{"formula": "Y3AsS6", "sg": "Cmc21", "xc": "r2SCAN", "hydrostatic bulk modulus [GPa]": 46.7}
{"formula": "NaMg2InSe2S2", "sg": "Fmm2", "xc": "vdW-DF3-opt2", "volume [Å³ per atom]": 26.4}
{"formula": "Sr2MgGa4Sn3", "sg": "P-4m2", "xc": "r2SCAN", "electrons per atom (filled shells, Sn 5p)": 2.9, "band centre from the Fermi level (filled shells, Sn 5p) [eV]": -3.55}
{"formula": "MnTeS4", "sg": "P2/m", "xc": "r2SCAN+rVV10", "shear modulus [GPa]": 21.8, "Young's modulus [GPa]": 54.1, "Poisson ratio": 0.24, "density [g/cm³]": 4.05, "hydrostatic bulk modulus [GPa]": 26.5, "universal anisotropy index": 5.0}
{"formula": "Na2Mg2AsSb", "sg": "P4mm", "xc": "PBEsol", "lowest optical phonon at the zone centre (negative if imaginary) [cm⁻¹]": 74.08}
{"formula": "Fe2Pd8Si", "sg": "C2/m", "xc": "r2SCAN", "formation energy [eV per atom]": -0.25}
{"formula": "HfTiRuIr", "sg": "F-43m", "xc": "r2SCAN", "colour CIELAB (L*)": 75, "colour CIELAB (a*)": 0.00, "colour CIELAB (b*)": -1, "colour CIELAB (C*)": 1}
{"formula": "α-TeO2", "sg": "P41212", "case": "-1.2% uniaxial strain along [100]", "xc": "r2SCAN", "lowest optical phonon at the zone centre (negative if imaginary) [cm⁻¹]": 57.28, "mean electronic relative permittivity": 5.007, "long-wavelength refractive index (mean over directions)": 2.238, "measured": "unstrained TeO2 (P41212): refractive index 2.26 (at 633 nm); unstrained TeO2 (alpha, tetragonal paratellurite, P41212): electronic permittivity 5.38 (single crystal, along c, 300 K, FT-IR reflectance)"}